With TASK, we obtain for Li2BaSiO4 (I-42m) (+1% biaxial strain in the (100) plane) a me* of 0.79 m_e.
With vdW-DF3-opt2, we obtain for ordered Ge0.5Si2.5C (Amm2, no. 38) (at 3 GPa) a DOS within ~0.2 eV of EF of 0.116 states/eV per atom.
Calculations on AgZrCl6 (C2/m) with r2SCAN+rVV10 yield a CB effective mass mn* within the layers of 7.7 m_e, a DOS effective mass md* of the conduction band of 11 m_e, an effective density of states in the conduction band at 300 K of 9e+20 cm⁻³, an energy of the next same-spin conduction band above the lowest conduction band of 2.35 eV, a hole eff. mass of 4.1 m_e and a hole mass mh along the layers of 5.8 m_e.
Calculations on KLa5C2Cl10 (P21/c, no. 14) with r2SCAN+rVV10 yield a theoretical minimum direct energy gap of 2.22 eV.
Calculations on Na(Rb) in rubidium potassium sulfide (RbKS) (Pnma, no. 62) (1 in 8) with HISS yield a theoretical largest spacing between adjacent energy levels near the Fermi level of 3.652 eV and a theoretical energy gap between occupied and unoccupied states of 3.652 eV.
Calculations on amorphous silicon aluminum boron oxynitride (Si0.89Al0.06B0.05O0.369N1.051) with r2SCAN+rVV10 (remark: a learned potential made the glass) yield a gravimetric density of 2.905 g/cm3, a Young modulus of 209.050 GPa, an avg. CN of cations of 3.992, an average bond distance of 1.716 Å and a ΔE_form of -1.504 eV atom⁻¹.
With vdW-DF-C09, we obtain for L12 Pt3Sn (remark: without LO-TO splitting) a highest Γ-point phonon frequency of 180 1/cm.
Calculations on Sc2Co2In intermetallic (Cmmm, no. 65) with r2SCAN meta-GGA yield a Co NQCC (absolute value) of 33.2 MHz, a highest nuclear quadrupole resonance frequency of cobalt of 6.76 MHz, an indium electric field gradient (Vzz) of -17.5 ×10²¹ V/m², an EFG asymmetry parameter η at the In site of 0.13, an In NQCC (absolute value) of 326 MHz and a highest nuclear quadrupole resonance frequency of indium of 54.3 MHz.
Calculations on titanium silicide (TiSi2) (Pnma, no. 62) with r2SCAN meta-GGA yield a rigidity modulus of 97.1 GPa, a Young modulus of 230 GPa, a negative ratio of transverse to axial strain of 0.18, a volumetric mass density of 3.99 g/cm3, a bulk modulus of 118 GPa and an A^U of 0.72. Experiment gives TiSi2 (Fddd) a shear modulus of 116.9 GPa (single crystal, Hill average of Nakamura's measured elastic constants), a Young's modulus of 278.1 GPa (single crystal, Hill average of Nakamura's measured elastic constants), a Poisson's ratio of 0.24 and a bulk modulus of 148.9 GPa (single crystal, Hill average of Nakamura's measured elastic constants). Experiment gives TiSi2 (orthorhombic, Fddd) a density of 4.13 g/cm³ (X-ray density).
With r2SCAN meta-GGA, we obtain for Ti2AlSb3 (P-4m2) a plasma energy ħω_p of 3.40 eV, a root-mean-square Fermi velocity of 4.57 ×10⁵ m/s, an interconnect figure of merit ρλ of 20.7 ×10⁻¹⁶ Ω m², a ħω_p,min of 1.53 eV, a maximum plasma energy ħω_p of 4.02 eV and a ρ × λ (best axis) of 14.9 ×10⁻¹⁶ Ω m².
With r2SCAN meta-GGA, we obtain for scandium iridium silicide (Sc2IrSi) (P21/m, no. 11) an absorptive part of the interband relative permittivity at 0.5 eV of 32, an absorptive part of the interband relative permittivity at 0.75 eV of 33, an absorptive part of the interband relative permittivity at 1 eV of 29, an absorptive part of the interband relative permittivity at 1.25 eV of 30, an absorptive part of the interband relative permittivity at 1.5 eV of 22 and an absorptive part of the interband relative permittivity at 2 eV of 18.
With HSE06+SOC, we obtain for ScHCl (R-3m) an intrinsic Seebeck coefficient at 300 K with DOS scattering of 95 μV/K, an intrinsic Seebeck coefficient at 600 K with DOS scattering of 94 μV/K and an intrinsic Seebeck coefficient at 900 K with DOS scattering of 83 μV/K.
With r2SCAN meta-GGA, we obtain for FeRhAl2 intermetallic (P4/mmm, no. 123) a max. atomic-sphere spin moment ms of 2.14 μ_B.
Calculations on potassium beryllium chromium fluoride (KBe2CrF8) (R-3, no. 148) with r2SCAN+U yield a Curie temperature TC of 0.71 K, a mean-field transition temperature TMF of 1.4 K, a paramagnetic Curie temperature θp of 1.4 K and a spin-wave bandwidth of 0.37 meV.
Calculations on a neutral V interstitial in CsInVCl6 (P312) (27-atom cell) with PBEsol+DMFT (remark: not the ground state) yield a largest persistent d-electron local moment in the paramagnet of 2.972 μ_B and a highest instantaneous on-site magnetic moment of the d electrons of 3.074 μ_B.
With r2SCAN+rVV10, we obtain for hafnium telluride (HfTe5) (Cm, no. 8) a CB effective mass mn* within the layers of 0.12 m_e, a DOS effective mass md* of the conduction band of 0.24 m_e, an effective density of states in the conduction band at 300 K of 2.9e+18 cm⁻³, a CB1–CB2 separation of 0.44 eV, a hole eff. mass of 0.33 m_e and a hole mass mh along the layers of 0.22 m_e.
Calculations on lithium strontium tin selenide (Li2SrSnSe4) (I-42m, no. 121) with DFT-LDA yield an atomic volume of 23.9 Å^3/atom.
Calculations on Sr3Rh2Ga2 (Pbcm) with r2SCAN meta-GGA yield an atomic volume of 24.9 Å^3/atom.
Calculations on Mo0.5W0.5S2 on PtTeSe with r2SCAN+rVV10 with HSE06 band edges yield a band offset CBM(Mo0.5W0.5S2) − CBM(PtTeSe) of 0.514 eV.
Calculations on ScZrCo4 intermetallic (F-43m, no. 216) with r2SCAN meta-GGA yield an absorptive part of the interband relative permittivity at 0.5 eV of 50, an absorptive part of the interband relative permittivity at 0.75 eV of 51, an absorptive part of the interband relative permittivity at 1 eV of 53, an absorptive part of the interband relative permittivity at 1.25 eV of 45, an absorptive part of the interband relative permittivity at 1.5 eV of 35 and an absorptive part of the interband relative permittivity at 2 eV of 27.
With Meep, on r2SCAN, we obtain for cobalt aluminum silicide (Co2AlSi) (Fm-3m, no. 225) a wire-grid PER at 248 nm of 41.0 dB and a transmission of the wire grid at 248 nm of 41 %.
Calculations on a Ti3AlC2/AlGaAs2 (001) stack with r2SCAN meta-GGA yield an energy per unit interface area of 0.10 J/m^2.
Calculations on In(Ge) in clinopyroxene CaZnGe2O6 (1 in 8) with HSE06 hybrid DFT (remark: doubtful: the cell isn't fully relaxed) yield a theoretical largest spacing between adjacent energy levels near the Fermi level of 2.209 eV, a theoretical energy gap between occupied and unoccupied states of 1.940 eV, a net spin magnetization integrated over the cell of 1 μ_B and a highest spin moment of any atom of 0.831 μ_B.
With DFT (PBEsol), we obtain for GaAl4As4Sb (I-4m2, no. 119) a heat of formation of -0.32 eV atom⁻¹.